potassium sodium gallium bromide (K2Na3GaBr6) (space group C2/m)
functional: r2SCAN+rVV10 shifted to the HSE06 gap
principal refractive index at 589 nm (axis inclined 49° to c): 1.83
RI at 589 nm (along b): 1.83
principal refractive index at 589 nm (35° from a): 1.85

CdV2O6 (cadmium metavanadate) (space group Pbcn)
functional: r2SCAN shifted to the HSE06 gap
RI at 589 nm (along a): 2.68
RI at 589 nm (along b): 2.45
refractive index nc at 589 nm: 2.61

cadmium cobalt neptunium oxide (Cd2CoNpO6) (space group P2_1/c)
functional: r2SCAN+U shifted to the HSE06 gap
principal refractive index at 589 nm (axis inclined 61° to c): 2.40
principal refractive index at 589 nm (26° from a): 2.45
RI at 589 nm (along b): 2.45

thallium indium gallium chloride (TlIn2GaCl6) (space group R3)
functional: r2SCAN+rVV10 shifted to the HSE06 gap
refractive index perpendicular to the c axis at 589 nm: 2.16
refractive index nc at 589 nm: 2.12

Cs-Rb-Ag-Bi compound CsRb3Ag2Bi2 (space group Pm)
functional: r2SCAN+rVV10 shifted to the HSE06 gap
principal refractive index at 589 nm (33° from a): 3.27
RI at 589 nm (along b): 4.06
principal refractive index at 589 nm (axis inclined 48° to c): 4.40

Cu2AsPO7 (space group Cm)
functional: r2SCAN shifted to the HSE06 gap
principal refractive index at 589 nm (29° from a): 1.71
principal refractive index at 589 nm (axis inclined 50° to c): 1.88
RI at 589 nm (along b): 1.91

CsGeNbS5 (space group P-1)
functional: r2SCAN+rVV10 shifted to the HSE06 gap
principal refractive index at 589 nm (axis inclined 53° to c): 2.55
refractive index at 589 nm for light polarized at 30° to b: 2.83
principal refractive index at 589 nm (axis inclined 37° to c): 3.24

w-BN (space group P63mc)
functional: r2SCAN shifted to the HSE06 gap
refractive index perpendicular to the c axis at 589 nm: 2.06
refractive index nc at 589 nm: 2.09
experiment: BN (P63/mmc): refractive index = 1.5364 (single crystal, at 589 nm, along c, imaging spectroscopic ellipsometry); BN (phase not stated): refractive index = 2.08 (in the basal plane, at 540-2400 GHz)

C19H15N3O3 (space group P-1)
functional: r2SCAN+rVV10 shifted to the HSE06 gap
principal refractive index at 589 nm (30° from a): 1.75
refractive index at 589 nm for light polarized at 45° to b: 1.83
refractive index at 589 nm in another direction 45° from the b axis: 2.09

CaBr4 (space group P-1)
functional: r2SCAN+rVV10 shifted to the HSE06 gap
principal refractive index at 589 nm (axis inclined 27° to c): 1.80
refractive index at 589 nm for light polarized at 47° to b: 1.81
principal refractive index at 589 nm (42° from a): 3.35

Cs-Li-Bi compound Cs2LiBi (space group Cmcm)
functional: r2SCAN+rVV10 shifted to the HSE06 gap
RI at 589 nm (along a): 3.39
RI at 589 nm (along b): 4.07
refractive index nc at 589 nm: 4.00

Li2Sr2AsP (space group P-6m2)
functional: r2SCAN shifted to the HSE06 gap
refractive index perpendicular to the c axis at 589 nm: 2.94
refractive index nc at 589 nm: 3.65

C16H12ClNO3 (space group P-1)
functional: r2SCAN+rVV10 shifted to the HSE06 gap
principal refractive index at 589 nm (axis inclined 38° to c): 1.76
refractive index at 589 nm for light polarized at 33° to b: 1.79
principal refractive index at 589 nm (29° from a): 2.02

B3AsO6 (space group C2/c)
functional: r2SCAN shifted to the HSE06 gap
RI at 589 nm (along b): 1.72
index of refraction at 589 nm almost perpendicular to the ab-plane: 1.79
principal refractive index at 589 nm (7° from a): 1.84

Li2VO(P2O7) (space group P2_1/c)
functional: r2SCAN+U shifted to the HSE06 gap
principal refractive index at 589 nm (axis inclined 27° to c): 1.67
RI at 589 nm (along b): 1.74
principal refractive index at 589 nm (34° from a): 1.74

hafnium titanium platinum antimonide (Hf2TiPt4Sb4) (space group I-42m)
functional: r2SCAN shifted to the HSE06 gap
refractive index perpendicular to the c axis at 589 nm: 5.94
refractive index nc at 589 nm: 5.15

LuNiO3 (lutetium nickelate) (space group P2_1/c)
functional: r2SCAN+U shifted to the HSE06 gap
index of refraction at 589 nm almost perpendicular to the ab-plane: 2.42
RI at 589 nm (along b): 2.58
principal refractive index at 589 nm (9° from a): 2.70

YVSe2S2 (space group P-1)
functional: r2SCAN+rVV10 shifted to the HSE06 gap
refractive index at 589 nm for light polarized at 45° to b: 3.03
principal refractive index at 589 nm (axis inclined 40° to c): 3.19
principal refractive index at 589 nm (10° from a): 3.56

Cs3Pb2PaO6 (space group P-3m1)
functional: r2SCAN shifted to the HSE06 gap
refractive index perpendicular to the c axis at 589 nm: 2.13
refractive index nc at 589 nm: 2.07

cesium palladium bromide (Cs3PdBr5) (space group P4/mbm)
functional: r2SCAN+rVV10 shifted to the HSE06 gap
refractive index perpendicular to the c axis at 589 nm: 1.84
refractive index nc at 589 nm: 1.94

nickel molybdenum oxide (Ni2Mo3O8) (space group P6_3mc)
functional: r2SCAN+U shifted to the HSE06 gap
refractive index perpendicular to the c axis at 589 nm: 3.01
refractive index nc at 589 nm: 2.41

potassium scandium chromium bromide (KScCrBr6) (space group C2/c)
functional: r2SCAN+U+rVV10 shifted to the HSE06 gap
principal refractive index at 589 nm (axis inclined 34° to c): 1.80
principal refractive index at 589 nm (37° from a): 1.86
RI at 589 nm (along b): 1.88

scheelite-type NaTcO4 (space group I41/a)
functional: r2SCAN shifted to the HSE06 gap
refractive index perpendicular to the c axis at 589 nm: 2.14
refractive index nc at 589 nm: 2.12

KLi2PS4 (space group I-42m)
functional: r2SCAN shifted to the HSE06 gap
refractive index perpendicular to the c axis at 589 nm: 2.09
refractive index nc at 589 nm: 2.06